Simulation summary

Q: What does r²SCAN give for YbCu4Ag (space group F-43m) (remark: metallic, and in good metals electrons carry most of the heat)?
A: The bulk over shear modulus is 2.75, the longitudinal sound speed is 4.03 km/s, the transverse sound speed is 2.00 km/s, the mean sound speed is 2.24 km/s, the Debye temperature is 272 K and the minimum lattice thermal conductivity is 0.74 W/(m K).
Experiment gives YbCu4Ag (F-43m) a Debye temperature of 245 K (polycrystal, calorimetric, relaxation calorimetry).

Task: estimate the r2SCAN with HSE06 band edges result for a vacancy on the Ca sublattice (VCa) in orthorhombic SrCaZnP2 (space group Cmc21) (optimal growth conditions for forming the defect).
Answer: formation energy with Fermi level at valence band top (charge +2) 2.83 eV, formation energy with Fermi level at valence band top (charge 0) 2.81 eV, formation energy with Fermi level at valence band top (charge -1) 2.83 eV and formation energy with Fermi level at valence band top (charge -2) 2.91 eV

Task: estimate the r2SCAN+rVV10 result for the 1T-TaS2–1L SnSe interface.
Answer: unrelaxed work of separation 0.354 J/m², spacing 3.16 Å and work function of the contact 5.19 eV

Task: estimate the r²SCAN result for cubic MgCoRhGe (space group F-43m).
Answer: electrons per atom (filled shells, Ge 4p) 3.3 and band centre from the Fermi level (filled shells, Ge 4p) -4.39 eV

Task: estimate the r²SCAN result for μ-Mo6Fe7.
Answer: shear modulus 91 GPa

Task: estimate the r2SCAN+rVV10 result for hexagonal CdSe (10-10) on top of hexagonal CdS (10-10).
Answer: work of separation 0.99 J/m², shortest distance across 2.53 Å and interface dipole 0.07 eV

Q: What does r2SCAN+U+rVV10 give for FrMnBr3 (space group P63/mmc)?
A: The shear modulus is 9.1 GPa, the Young's modulus is 23.3 GPa, the Poisson ratio is 0.28, the density is 5.22 g/cm³, the hydrostatic bulk modulus is 17.8 GPa and the universal anisotropy index is 1.2.

Task: estimate the RPA@r2SCAN result for CaTiNi2 (space group P4/mmm).
Answer: formation energy -0.2 eV/atom

Q: What does r²SCAN give for orthorhombic PbGa2O4 (space group Ama2)?
A: The electronic permittivity is 3.86, the ionic permittivity is 14.4, the refractive index is 1.96, the birefringence is 0.038, the reflectance below the gap is 0.106 and the electronic polarisability is 12.4 Å³ per formula unit.

Q: What does r²SCAN give for MoIr2Pt (space group Ama2)?
A: The states at the Fermi level per eV per atom of its element (Mo 4d) is 0.89, the states at the Fermi level per eV per atom of its element (Ir 5d) is 0.64 and the states at the Fermi level per eV per atom of its element (Pt 5d) is 0.52.

Q: What does r²SCAN give for orthorhombic Ta3Ru4Cu (space group Pmmm)?
A: The calculated band gap with spin-orbit coupling is 0.00 eV.

Task: estimate the r²SCAN result for monoclinic LiSi2As3 (space group Cc).
Answer: field gradient Vzz (Li) -0.065 ×10²¹ V/m², field gradient's asymmetry (Li) 0.57, quadrupole coupling size (Li) 0.063 MHz and highest NQR line (Li) 0.033 MHz

Q: What does HSE06 + SOC give for the AlGaSb (12.5% Al)/InAs interface on AlAs0.125Sb0.875(001)?
A: The electron barrier from the first layer into the second is -0.977 eV, the hole barrier from the first layer into the second is 0.530 eV, the calculated first layer's gap is 0.721 eV and the calculated second layer's gap is 0.274 eV.

Task: estimate the r2SCAN+D3(BJ) result for monoclinic AsSeCl (space group P21/m) (remark: without LO-TO splitting).
Answer: highest zone-center phonon 275 cm-1

Task: estimate the PBEsol result for MgBeHg4S6 (space group Cm).
Answer: hole mass (harmonic mean over directions) 0.320 m_e

Task: estimate the r²SCAN result for tetragonal ThRuAsN (space group P4/nmm).
Answer: unscreened plasma energy of free electrons 2.62 eV, least unscreened plasma energy over polarisations 0.61 eV, lowest plasmon 15.11 eV, sunlight absorbed by an opaque piece 59 %, daylight through a 10 nm film 29 % and width of hyperbolic range 0.26 eV